Computed values

r2SCAN+rVV10 run on Ba8N2Pt (space group #12) finished: bulk modulus = 8 GPa
r2SCAN+rVV10 run on As5Ba8O (space group #82) finished: field gradient Vzz (O) = 3.20 ×10²¹ V/m², field gradient's asymmetry (O) = 0.00, quadrupole coupling size (O) = 1.98 MHz, highest NQR line (O) = 0.594 MHz
r2SCAN+U run on Ni7O48SnTa16 (space group #2), (010) surface finished: surface energy = 1.4 J/m2
r2SCAN meta-GGA run on Ca3Zn2Ga3 (space group Cmcm) finished: plasma frequency = 3.59 eV, rms Fermi velocity = 4.55 ×10⁵ m/s, resistivity times mean free path = 18.9 ×10⁻¹⁶ Ω m², lowest plasma frequency = 2.89 eV, highest plasma frequency = 4.53 eV, resistivity times mean free path along best axis = 11.7 ×10⁻¹⁶ Ω m²
r2SCAN meta-GGA run on Ruddlesden–Popper O7Sr3Ti2 (space group #139) finished: electronic permittivity = 4.91, ionic permittivity = 128, refractive index = 2.22, birefringence = 0.046, reflectance below the gap = 0.143, electronic polarisability = 20.9 Å³ per formula unit; vs experiment: electronic permittivity 4.7 (powder, infrared reflectivity fit)
DFT-LDA run on NbPd2 (space group #71), at 9 GPa finished: density of states within about 0.2 eV of the Fermi level = 0.596 states/eV per atom, mean Fermi velocity = 5.716 10⁵ m/s
r2SCAN + spin-orbit coupling run on Pb2YSbO6 (space group C2/m) finished: valence spin splitting = 0.00 meV, valence spin splitting coefficient α = 0.00 eV Å, conduction spin splitting = 0.00 meV, conduction spin splitting coefficient α = 0.00 eV Å
r2SCAN meta-GGA run on Nb2TiZr (space group #99) finished: mean Bader charge (Zr) = 0.54 e, mean Bader charge (Ti) = 0.46 e, mean Bader charge (Nb) = -0.50 e